DFT results

DFT (r2SCAN) run on La3Ru2Pd [P4/mmm] finished: volume per atom = 23.0 A^3/atom
r²SCAN+D3(BJ) run on LiSeO3F [C2/m] finished: volume per atom = 13.4 A^3/atom
DFT (LDA) run on Ga2TiMg [P4/mmm, No. 123], +1.6% uniaxial strain along [001] finished: volume per atom = 15.7 A^3/atom
r²SCAN+rVV10+SOC run on C7H5IO2 [P21] finished: volume per atom = 11.5 A^3/atom [expt.: volume 11.98 Å³/atom (153 K, diffraction)]
r²SCAN+U run on Pu2BaCl8 [Cm, No. 8] finished: volume per atom = 26.4 A^3/atom
vdW-DF3-opt2 run on Sr4CuAuSb2 [P4/mmm] finished: volume per atom = 29.5 A^3/atom
DFT (r2SCAN) run on ScAs3Se6 [C2/c, No. 15] finished: volume per atom = 27.3 A^3/atom
DFT (r2SCAN) run on Fe3MnAs8 [P2/m, No. 10] finished: volume per atom = 15.9 A^3/atom
r²SCAN+rVV10 run on CsK2Sb [Fm-3m] finished: volume per atom = 39.0 A^3/atom
DFT (r2SCAN) run on CaFrH3 [Pm-3m, No. 221] finished: volume per atom = 20.0 A^3/atom
DFT (PBEsol) run on weberite CrNiNa2F7, -0.5% biaxial strain in the (001) plane finished: volume per atom = 12.2 A^3/atom [expt.: unstrained CrNiNa2F7 (Imma): volume 12.37 Å³/atom (diffraction)]
r²SCAN+U run on PuNiMgO6 [C2/c, No. 15] finished: volume per atom = 11.3 A^3/atom